{"formula": "cubic Ce3IrI3", "sg": "I4_132, #214", "xc": "r²SCAN+rVV10", "cell volume per atom [Å^3/atom]": 34}
{"formula": "trigonal Ba3Fe2RhO9", "sg": "P-3m1, #164", "xc": "r²SCAN+U", "cell volume per atom [Å^3/atom]": 13}
{"formula": "SrPrCoO4", "sg": "I4mm", "xc": "r²SCAN+U", "cell volume per atom [Å^3/atom]": 13}
{"formula": "tetragonal MoPd12Al3", "sg": "P4/mmm, #123", "xc": "DFT-r2SCAN", "cell volume per atom [Å^3/atom]": 15}
{"formula": "Pd2PtAg2", "sg": "R-3m", "xc": "DFT-r2SCAN", "cell volume per atom [Å^3/atom]": 16}
{"formula": "orthorhombic SrCaCu2O4", "sg": "Amm2, #38", "xc": "DFT-r2SCAN", "cell volume per atom [Å^3/atom]": 13}
{"formula": "orthorhombic Al3In3P2N3Sb", "sg": "Pmm2, #25", "xc": "DFT-r2SCAN", "cell volume per atom [Å^3/atom]": 18}
{"formula": "triclinic NaTaWN4", "sg": "P-1, #2", "xc": "r²SCAN+rVV10", "cell volume per atom [Å^3/atom]": 13}
{"formula": "MgBe2Zn2S5", "sg": "R3m", "case": "-2% biaxial strain in the (10-10) plane", "xc": "SevenNet-l3i5 (machine-learned potential)", "cell volume per atom [Å^3/atom]": 18}
{"formula": "cubic LiHfCu4", "sg": "F-43m, #216", "xc": "DFT-r2SCAN", "cell volume per atom [Å^3/atom]": 14}
{"formula": "hexagonal IrGe", "sg": "P6_3mc, #186", "xc": "DFT-PBEsol", "cell volume per atom [Å^3/atom]": 21, "measured": "IrGe (Pnma): volume 15.37 Å³/atom (diffraction)"}
{"formula": "monoclinic Rb5AuH4", "sg": "C2/m, #12", "xc": "r²SCAN+rVV10", "cell volume per atom [Å^3/atom]": 29}